{"compound": "LiY3O3N", "space_group": "Pm-3m", "method": "r2SCAN", "K_0 [GPa]": 157}
{"compound": "Se3SmYb", "space_group": "Cmcm", "method": "r2SCAN+rVV10", "remark": "One compound that might be among its lowest competing phases, Sm4Yb11Se22 (from the Materials Project, space group C2/m, with 37 atoms in its primitive cell), went uncalculated, so the energy above the hull may be too low", "E above hull [meV/atom]": 41}
{"compound": "AuBi12O28Ta3", "space_group": "P1", "method": "HSE06", "volume per atom [Å3/atom]": 15.0}
{"compound": "CuInSn2", "space_group": "R3m", "method": "r2SCAN", "ε_2^inter(0.5 eV)": 76, "ε_2^inter(0.75 eV)": 92, "ε_2^inter(1 eV)": 78, "ε_2^inter(1.25 eV)": 49, "ε_2^inter(1.5 eV)": 31, "ε_2^inter(2 eV)": 19}
{"compound": "CrO4W", "space_group": "Cmmm", "method": "r2SCAN+U", "valence-band effective DOS at 300 K [cm^-3]": 1.7e+20, "VB1–VB2 splitting in the spin channel of the VBM [eV]": 0.90, "energy separation between the spin-up and spin-down valence-band maxima [eV]": 1.53}
{"compound": "Ti6Co4Si3Ge3", "space_group": "Amm2", "method": "SevenNet-0 (machine-learned potential)", "Voigt–Reuss–Hill shear modulus [GPa]": 41.07, "isotropic Young's modulus in the Voigt–Reuss–Hill (VRH) scheme [GPa]": 113.2, "ν (Hill average)": 0.378, "polycrystalline longitudinal sound velocity [km s⁻¹]": 5.872, "transverse acoustic velocity v_T in polycrystalline form [km s⁻¹]": 2.600, "θ_D from elastic constants [K]": 361.7}
{"compound": "Ba2GePt", "space_group": "Amm2", "method": "r2SCAN", "reflectance dip wavelength [nm]": 630, "dip reflectance [%]": 34}
{"compound": "beta-CNb2", "method": "r2SCAN+DMFT at 600 K with a fixed double counting", "magnetic-ion contribution to the states at the poorer edge of the DMFT gap (0 if there is no gap or a wide band sets it) [%]": 0.00}
{"compound": "Ru2Y2Zn15", "space_group": "R-3m", "method": "r2SCAN", "bare plasma frequency ω_pl [eV]": 2.67, "square root of the mean-square Fermi velocity [×10⁵ m/s]": 4.15, "ρ_0λ product [×10⁻¹⁶ Ω m²]": 31.7, "smallest intraband plasma frequency [eV]": 2.40, "ħω_p (max) [eV]": 3.15, "figure of merit ρλ along the optimal transport axis [×10⁻¹⁶ Ω m²]": 24.2}
{"compound": "GdRb2TbTe4", "space_group": "P-3m1", "method": "r2SCAN+rVV10", "remark": "4f levels left out", "E above hull [meV/atom]": 3, "mass density [g/cm³]": 5.58, "M_tot (excl. Tb 4f) [μB per formula unit]": 0.00}
{"compound": "NNa3O3Se", "space_group": "R3c", "system": "using the Ag3NO3Se cell parameters", "method": "PBEsol", "CBM effective mass [m_e]": 0.43}
{"compound": "La2PuTe6Tl3", "space_group": "C2/m", "method": "r2SCAN+rVV10", "conduction-band effective mass at 2° from the a axis [m_e]": 28, "electron effective mass along the b axis [m_e]": 33}
{"compound": "AuIrSe2", "space_group": "R-3m", "method": "r2SCAN shifted to the HSE06 gap", "refractive index in the long-wavelength limit": 3.22, "ε_∞": 10.4, "real refractive index (589 nm)": 3.97, "birefringence Δn at long wavelengths": 0.237, "refractive-index anisotropy at 589 nm": 0.810, "threshold energy for direct absorption of 1 per micrometer [eV]": 2.14}
{"compound": "CuGaNi", "space_group": "Cm", "method": "r2SCAN", "bare plasma frequency ω_pl [eV]": 6.54, "square root of the mean-square Fermi velocity [×10⁵ m/s]": 6.87, "ρ_0λ product [×10⁻¹⁶ Ω m²]": 8.12, "smallest intraband plasma frequency [eV]": 5.90, "ħω_p (max) [eV]": 7.03, "figure of merit ρλ along the optimal transport axis [×10⁻¹⁶ Ω m²]": 7.28}
{"compound": "Cs4Np3O17Si4", "space_group": "C2/m", "method": "r2SCAN", "VB1–VB2 splitting in the spin channel of the VBM [eV]": 0.04}
{"compound": "TaSiSe2", "space_group": "P63/mmc", "method": "SevenNet-l3i5 (machine-learned potential)", "C44 [GPa]": 10.90, "ν (Hill average)": 0.313, "polycrystalline longitudinal sound velocity [km s⁻¹]": 3.558, "transverse acoustic velocity v_T in polycrystalline form [km s⁻¹]": 1.855, "θ_D from elastic constants [K]": 222.4}